First-principles data

When trigonal Gd₂TeS₂ [P-3m1] is calculated with r2SCAN+D3, the E_form is -2.15 eV per atom.

When trigonal Cu₃BrCl₂ [P3m1] is calculated with r2SCAN+rVV10, the E_form is -0.48 eV per atom.

When hexagonal MgNa₆O₄ [P6₃mc] is calculated with DFT-r2SCAN, the E_form is -1.64 eV per atom.

When TlScO2 [Pmmn] is calculated with r2SCAN+rVV10, the E_form is -2.66 eV per atom.

When rhombohedral Ge₉As [R3m] is calculated with r2SCAN+rVV10, the E_form is 0.07 eV per atom.

We ran r2SCAN+U on monoclinic FeTl₃Na₄O₈ [C2/m] and found that its E_form is -1.38 eV per atom.

We ran DFT-r2SCAN on rhombohedral W₃Hf₃Sb₂ [R32] and found that its E_form is 0.02 eV per atom.

When trigonal PdCo₂Mn₂Sb [P-3m1] is calculated with DFT-r2SCAN, the E_form is -0.21 eV per atom.

When orthorhombic In₂Na₄H [Pmmn] is calculated with r2SCAN+rVV10, the E_form is -0.11 eV per atom.

We ran DFT-HSE06 on SbB3O6 [C2] and found that its E_form is -2.21 eV per atom.

When HfNI [R-3m] is calculated with r2SCAN+D4, the E_form is -1.64 eV per atom.

We ran DFT-PBE on TiRuNiAl [P4mm] (remark: doubtful: it includes the strain energy of another functional's geometry) and found that its E_form is -0.65 eV per atom.

We ran DFT-r2SCAN on YIn2 [P63/mmc] and found that its E_form is -0.54 eV per atom.

We ran DFT-HSE06 on orthorhombic MoZn₃N₄ [Pmn2₁] and found that its E_form is -0.23 eV per atom.

We ran r2SCAN+U on monoclinic FeCuNa₂O₄ [P2₁/m] and found that its E_form is -1.49 eV per atom.

When trigonal TaHfN₂ [P-3m1] is calculated with DFT-r2SCAN, the E_form is -1.22 eV per atom.

We ran DFT-PBE on cubic SnTa₃ [Pm-3n] (remark: doubtful: it includes the strain energy of another functional's geometry) and found that its E_form is -0.02 eV per atom.

We ran DFT-r2SCAN on hexagonal AcS₃ [P6₃/m] and found that its E_form is -0.91 eV per atom.

When tetragonal Ni₂Sr₃O₅F₂ [I4/mmm] is calculated with DFT-r2SCAN, the E_form is -2.48 eV per atom.

When LiCu3Te2 [R-3m] is calculated with DFT-r2SCAN, the E_form is -0.29 eV per atom.

When monoclinic uranyl metaborate (UB₂O₆) [C2/c] is calculated with r2SCAN+rVV10, the E_form is -2.89 eV per atom. In experiments on UB2O6 (C2/c), the formation enthalpy is -2543 kJ/mol (298.15 K, reaction calorimetry).

When triclinic HS₂O₃Cl₃ [P-1] is calculated with r2SCAN+D4, the E_form is -0.62 eV per atom.

When monoclinic Cr₃Fe₂Ag₂O₁₃ [C2] is calculated with r2SCAN+rVV10, the E_form is -1.49 eV per atom.

We ran r2SCAN+rVV10 on tetragonal InCs₅S₄ [I-4] and found that its E_form is -1.26 eV per atom.